compound, source, unit cell volume [Å³]
"Ba(SbO3)2 (P-31m, Z = 1, lower of two quoted experimental values)", measured, 140
"Cs2HgCl4 (Pnma, Z = 4, diffraction)", measured, 990
"PbFCl (matlockite, P4/nmm, Z = 2, single crystal, X-ray rotation and Laue)", measured, 121
"YFe4Cu3O12 (Pn-3, Z = 2, 100 K, diffraction)", measured, 388
"YNiC2 (orthorhombic CeNiC2-type, Amm2, Z = 2, Amm2 setting, powder XRD)", measured, 97
"MnSc2Se4 (cubic spinel, Fd-3m, 56 atoms per cell, 20 K, neutron powder diffraction)", measured, 1360
"YMnO3 (hexagonal, P63cm, 30 atoms per cell)", measured, 372
"La2O3Co2Se2 (tetragonal 2322 layered oxyselenide, I4/mmm, Z = 2, powder, diffraction)", measured, 305